Simulation summary

hybrid DFT (HSE06) gives Sc<sub>4</sub>AsPSe<sub>2</sub> (P2/m, monoclinic) an atomic volume of 19.9 Å³ per atom. BEEF-vdW gives LiTiPdIn (F-43m, cubic) (remark: without LO-TO splitting) a top zone-centre optical mode of 434 cm⁻¹. a learned potential, on a structure that the potential relaxed and DFT didn't gives InTe (P63/mmc) a MLIP-relaxed volume (no DFT relaxation) of 34.75 Å³ per atom, a MLFF formation energy E<sub>form</sub> of the MLFF-optimised structure without DFT re-optimisation of -0.415 eV per atom and a MLP-predicted formation energy with respect to competing phases for a structure relaxed by the MLP only, without DFT of -31 meV per atom. Measurements on InTe (Fm-3m) find a volume of 29.22 Å³/atom (diffraction). Measurements on InTe (I4/mcm) find a formation enthalpy of -17.2 kcal/mol (298 K). r2SCAN+SOC gives the (001) surface of Ta3Mo (Imma) (9.2 Å film) (remark: doubtful) a near-Fermi-level density of states (DOS, window half-width ≈ 0.2 eV) of 1.143 states/eV per atom. r2SCAN+rVV10 predicts that SnO<sub>2</sub>(101) grown on Nb<sub>2</sub>O<sub>5</sub>(100) has a work of separation W<sub>sep</sub> of 3.12 J/m², a shortest film–substrate distance of 2.07 Å and a potential step due to the interface dipole of -0.133 eV. DFT (r2SCAN) gives LaScAg<sub>2</sub>Sn<sub>2</sub> (P3m1, trigonal) a color coordinate L* of 76, an a* (CIELAB colour) of 0.00, a CIELAB b* of 5 and a chroma C* of 5. PBEsol+D3 predicts that CsIF (I4/mmm, tetragonal) has a lowest zone-centre optic mode frequency (negative when imaginary) of 29.54 cm⁻¹. r2SCAN+rVV10 predicts that KAlGeSe<sub>3</sub> (P2<sub>1</sub>/m, monoclinic) has an Al quadrupolar coupling magnitude of 0.985 MHz, a highest nuclear quadrupole resonance frequency of aluminum of 0.279 MHz, a V<sub>zz</sub> at the Ge nucleus of -7.85 ×10²¹ V/m², an EFG asymmetry parameter η at the Ge site of 0.21, a Ge quadrupolar coupling magnitude of 37.2 MHz and a highest nuclear quadrupole resonance frequency of germanium of 6.18 MHz. hybrid DFT (HSE06) gives a rhenium-for-gallium substitution in amorphous InGaZnO<sub>4</sub> (arithmetic mean over sites) (remark: this method failed its lab check; a learned potential made the glass) a transition level ε(3+/2+) measured from the VBM of 1.77 eV, a transition level ε(3+/2+) measured down from the CBM of 0.92 eV, a transition level ε(2+/+) measured from the VBM of 2.52 eV, a transition level ε(2+/+) measured down from the CBM of 0.17 eV, a transition level ε(2+/0) measured from the VBM of 2.77 eV and a transition level ε(2+/0) measured down from the CBM of -0.10 eV. r2SCAN+U predicts that Ba<sub>2</sub>Cu<sub>2</sub>P<sub>2</sub>Te<sub>2</sub>O<sub>13</sub> (C2/c, monoclinic) has a V<sub>zz</sub> at the Te nucleus of -49.2 ×10²¹ V/m² and an EFG asymmetry parameter η at the Te site of 0.53. hybrid DFT (HSE06) predicts that YbAcON (Pca21) has a theoretical bandgap of 0.85 eV. r2SCAN+rVV10 predicts that Ba<sub>2</sub>ZnSbSe<sub>5</sub> (Cmc2<sub>1</sub>, orthorhombic) has a plasma energy ħω_p of 1.46 eV, a square root of the mean-square Fermi velocity of 2.52 ×10⁵ m/s, a ρ<sub>0λ</sub> product of 63.1 ×10⁻¹⁶ Ω m², a minimum plasma frequency of 1.12 eV, a Drude plasma energy (maximum over directions) of 1.68 eV and a ρ × λ (best axis) of 52.8 ×10⁻¹⁶ Ω m². r2SCAN+rVV10 predicts that ScThI<sub>6</sub> (P-31m, trigonal) has a separation of the two highest valence bands in the VBM spin channel of 1.60 eV. DFT-PBEsol predicts that neutral sulfur on the selenium site in CaAl<sub>2</sub>S<sub>2</sub>Se<sub>2</sub> (Cccm, orthorhombic) (56-atom cell, chemical potentials of the pure elements) has an E<sub>form</sub> of -0.42 eV. Boltzmann equation in r2SCAN predicts that GaSi2PO2N4 (I-42d) has a r2SCAN BTE coherent share of κ<sub>lat</sub> at 300 K of 0.86 %, a κ<sub>ph</sub> anisotropy ratio (max/min, 300 K, r2SCAN-BTE) of 1.11, a smallest principal value of the lattice thermal conductivity tensor at 300 K calculated with the r²SCAN functional of 43.1 W m⁻¹ K⁻¹, a mean phonon Γ/ω at 300 K (r2SCAN BTE) of 0.40 % and an average lattice thermal conductivity at 300 K from the Boltzmann transport equation with r2SCAN of 46.20 W m⁻¹ K⁻¹. PET-OMat-S (machine-learned potential) gives Al<sub>2</sub>BN<sub>2</sub>P (Imm2, orthorhombic) a G<sub>H</sub> of 98.01 GPa, a Young's modulus (Voigt–Reuss–Hill average) of 246.8 GPa, a Hill-averaged Poisson ratio of 0.259, an empirical Vickers hardness estimate of 14.80 GPa, a longitudinal acoustic velocity (polycrystalline average) of 9.974 km s⁻¹ and a S-wave velocity of the polycrystalline material of 5.688 km s⁻¹. DFT (r2SCAN) gives Sr<sub>2</sub>Mg<sub>15</sub>In<sub>2</sub> (R-3m, rhombohedral) a partial DOS of Sr 4d states at E<sub>F</sub> per eV and Sr atom of 0.75, a partial DOS of In 5s states at E<sub>F</sub> per eV and In atom of 0.031 and a partial DOS of In 5p states at E<sub>F</sub> per eV and In atom of 0.34. DFT (r2SCAN) predicts that CaPd<sub>4</sub>ZnSn<sub>2</sub> (R-3m, rhombohedral) has a n(Sn 5p) per atom summed over filled states of 3.1 and a tin 5p band centre (filled states only, Fermi level at zero) of -3.34 eV. r2SCAN+rVV10 gives Cs<sub>3</sub>InS<sub>3</sub> (C2/m, monoclinic) (temperature: 300 K) a median free path of the heat carriers of 14 nm, a median velocity of the phonons responsible for heat conduction of 1.5 km s⁻¹ and a median lifetime of heat-carrying phonons of 7.7 ps. DFT (r2SCAN) predicts that ScGeSe (P4/nmm, tetragonal) has a Ge quadrupolar coupling magnitude of 55.2 MHz, a highest nuclear quadrupole resonance frequency of germanium of 9.20 MHz, a V<sub>zz</sub> at the Se nucleus of -3.35 ×10²¹ V/m² and an EFG asymmetry parameter η at the Se site of 0.00. DFT (r2SCAN) gives LaAs<sub>2</sub>P<sub>3</sub> (P2<sub>1</sub>/m, monoclinic) (temperature: 600 K) a median group velocity v<sub>g</sub> of the heat carriers in the direction of maximum thermal conductivity of 2.3 km s⁻¹ and a median lifetime of heat-carrying phonons along the direction of highest thermal conductivity of 4.2 ps. hybrid DFT (HSE06) predicts that Pd<sub>4</sub>Ag<sub>2</sub>AlZn (P4/mmm, tetragonal) (remark: without LO-TO splitting) has a top zone-centre optical mode of 288 cm⁻¹. hybrid DFT (HSE06) gives V<sub>2</sub>N (Pnnm, orthorhombic) a Debye temperature (elastic) of 762.2 K. r2SCAN+rVV10 gives La<sub>2</sub>Hf<sub>2</sub>O<sub>7</sub>(110) grown on CaF<sub>2</sub>(110) a work of separation W<sub>sep</sub> of 1.10 J/m², a shortest film–substrate distance of 2.24 Å and a potential step due to the interface dipole of 0.27 eV. SG4 gives Ba4Pt (Pm-3m) an atomic volume of 48.8 Å³ per atom. r2SCAN with spin–orbit coupling gives Ga<sub>4</sub>SnSb<sub>2</sub>Te (I-42m, tetragonal) (remark: The undoped crystal's own electrons and holes change the coefficient by 10 μV/K or more up to 10¹⁸ per cm³ at 600 K and up to 10¹⁹ at 900 K, and the second set's often at heavier doping and lower temperature too. Those values, of which some even have their sign reversed, hang on the gap, and on giving electrons and holes the same relaxation time. r2SCAN usually makes a gap too narrow. HSE06 gives these bands a gap of 0.63 eV) a σ<sub>aa</sub>/τ at zero doping and T = 300 K of 0.0055 ×10¹⁸ per Ω m s, a σ<sub>aa</sub>/τ at zero doping and T = 600 K of 0.16 ×10¹⁸ per Ω m s, a σ<sub>aa</sub>/τ at zero doping and T = 900 K of 0.78 ×10¹⁸ per Ω m s, an intrinsic c-axis conductivity per unit relaxation time (σ<sub>c</sub>/τ) at T = 300 K of 0.0056 ×10¹⁸ per Ω m s, an intrinsic c-axis conductivity per unit relaxation time (σ<sub>c</sub>/τ) at T = 600 K of 0.16 ×10¹⁸ per Ω m s and an intrinsic c-axis conductivity per unit relaxation time (σ<sub>c</sub>/τ) at T = 900 K of 0.76 ×10¹⁸ per Ω m s. r2SCAN with HSE06 band edges predicts that interstitial tantalum in AgTaS<sub>3</sub> (Cmcm, orthorhombic) (in the growth regime where the defect forms most readily) (remark: further charges may be stable) has a formation energy in the +3 charge state with the Fermi level at the valence band maximum of 3.39 eV and a formation energy in the +2 charge state with the Fermi level at the valence band maximum of 3.18 eV. DFT-PBEsol predicts that AgBSe<sub>2</sub> (C2/c, monoclinic) has an orientationally averaged electronic relative permittivity ε<sub>r</sub>,∞ of 8.194 and a directionally averaged long-wavelength refractive index of 2.862. DFT-PBEsol predicts that AgAuSn<sub>4</sub> (P4/mmm, tetragonal) has an atomic volume of 24.9 Å³ per atom. DFT (r2SCAN) gives CrOSe (C2/m) (at 600 K) a lattice thermal conductivity (k<sub>L</sub>) of 8.8 W m⁻¹ K⁻¹, an isotopically pure lattice thermal conductivity of 9.0 W m⁻¹ K⁻¹, a phonon thermal conductivity for a grain size of 100 nm of 5.6 W m⁻¹ K⁻¹, a lattice contribution to the thermal diffusivity of 3.5 mm²/s, a volumetric heat capacity at constant volume of 2.54 MJ/(m³ K) and a mode-heat-capacity-weighted average anharmonic linewidth as a percentage of frequency of 2.5. r2SCAN+rVV10 predicts that SnMoS<sub>2</sub>Te<sub>2</sub> (P-6m2, hexagonal) has a calculated density of 6.165 g cm⁻³, an average nearest-neighbor distance of 2.669 Å, a cell length a of 3.564 Å, a cell length c of 13.07 Å and a mean distance d<sub>avg</sub> of the 6 nearest atoms from the Sn site of 2.612 Å. DFT (LDA) gives BaMgAl<sub>2</sub>Si (Imm2, orthorhombic) (remark: doubtful: it includes the strain energy of another functional's geometry) a ΔH<sub>f</sub> of -0.29 eV per atom.